Calculated properties

Q: What does r²SCAN+U give for FeCaTeO6 (space group P-31c) (remark: Force constants that were fitted to randomly displaced supercells do give a clearly imaginary mode, which these waves may have missed)?
A: The C_V at 50 K is 21.6 J/(mol K), the C_V at 100 K is 63.0 J/(mol K), the C_V at 200 K is 128.7 J/(mol K), the C_V at 298 K is 166.5 J/(mol K), the C_V at 600 K is 206.1 J/(mol K) and the C_V at 1000 K is 217.8 J/(mol K).

Q: What does r²SCAN+rVV10 give for ZnCs3Cl5 (space group I4/mcm)?
A: The C_V at 50 K is 123.3 J/(mol K), the C_V at 100 K is 177.3 J/(mol K), the C_V at 200 K is 207.9 J/(mol K), the C_V at 298 K is 216.9 J/(mol K), the C_V at 600 K is 222.3 J/(mol K) and the C_V at 1000 K is 224.1 J/(mol K).

Task: estimate the r²SCAN result for CaGaO4B (space group Ccc2).
Answer: C_V at 50 K 18.9 J/(mol K), C_V at 100 K 51.1 J/(mol K), C_V at 200 K 93.1 J/(mol K), C_V at 298 K 116.9 J/(mol K), C_V at 600 K 151.2 J/(mol K) and C_V at 1000 K 165.2 J/(mol K)

Task: estimate the r²SCAN+rVV10 result for TlLiHPO3 (space group C2).
Answer: C_V at 50 K 36.4 J/(mol K), C_V at 100 K 60.2 J/(mol K), C_V at 200 K 91.0 J/(mol K), C_V at 298 K 111.3 J/(mol K), C_V at 600 K 144.9 J/(mol K) and C_V at 1000 K 160.3 J/(mol K)

Q: What does r²SCAN give for Pd10Mg5Si16 (space group F-43m)?
A: The C_V at 50 K is 136 J/(mol K), the C_V at 100 K is 375 J/(mol K), the C_V at 200 K is 608 J/(mol K), the C_V at 298 K is 688 J/(mol K), the C_V at 600 K is 750 J/(mol K) and the C_V at 1000 K is 766 J/(mol K).

Q: What does r²SCAN+U give for cubic quadruple perovskite Mn7SrO12?
A: The C_V at 50 K is 42 J/(mol K), the C_V at 100 K is 140 J/(mol K), the C_V at 200 K is 310 J/(mol K), the C_V at 298 K is 392 J/(mol K), the C_V at 600 K is 468 J/(mol K) and the C_V at 1000 K is 488 J/(mol K).

Task: estimate the r²SCAN+rVV10 result for C4H3AgN2O (space group P21/c).
Answer: C_V at 50 K 34 J/(mol K), C_V at 100 K 62 J/(mol K), C_V at 200 K 92 J/(mol K), C_V at 298 K 120 J/(mol K), C_V at 600 K 185 J/(mol K) and C_V at 1000 K 226 J/(mol K)

Task: estimate the r²SCAN result for alpha-B2O3 (space group P3121).
Answer: C_V at 50 K 6.5 J/(mol K), C_V at 100 K 21.0 J/(mol K), C_V at 200 K 44.0 J/(mol K), C_V at 298 K 61.5 J/(mol K), C_V at 600 K 94.5 J/(mol K) and C_V at 1000 K 111.5 J/(mol K)
As measured, it has a heat capacity of 62.8 J/(mol K) (298.15 K, evaluated compilation).

Q: What does r²SCAN+rVV10 give for C8H8Br2 (space group P21/c)?
A: The C_V at 50 K is 49 J/(mol K), the C_V at 100 K is 88 J/(mol K), the C_V at 200 K is 139 J/(mol K), the C_V at 298 K is 180 J/(mol K), the C_V at 600 K is 281 J/(mol K) and the C_V at 1000 K is 351 J/(mol K).

Task: estimate the r²SCAN result for PtNa2H4 (space group I4/mmm).
Answer: C_V at 50 K 31.5 J/(mol K), C_V at 100 K 58.1 J/(mol K), C_V at 200 K 84.0 J/(mol K), C_V at 298 K 100.8 J/(mol K), C_V at 600 K 133.0 J/(mol K) and C_V at 1000 K 153.3 J/(mol K)

Task: estimate the r²SCAN+U result for VCsOF3 (space group Pbam).
Answer: C_V at 50 K 39.0 J/(mol K), C_V at 100 K 72.0 J/(mol K), C_V at 200 K 108.0 J/(mol K), C_V at 298 K 124.2 J/(mol K), C_V at 600 K 141.0 J/(mol K) and C_V at 1000 K 146.4 J/(mol K)

Task: estimate the r²SCAN+rVV10 result for h-BN.
Answer: C_V at 50 K 1.4 J/(mol K), C_V at 100 K 4.8 J/(mol K), C_V at 200 K 12.2 J/(mol K), C_V at 298 K 19.4 J/(mol K), C_V at 600 K 35.0 J/(mol K) and C_V at 1000 K 43.2 J/(mol K)
In experiments on it, the heat capacity is 19.92 J/(mol K) (h-BN, 300 K).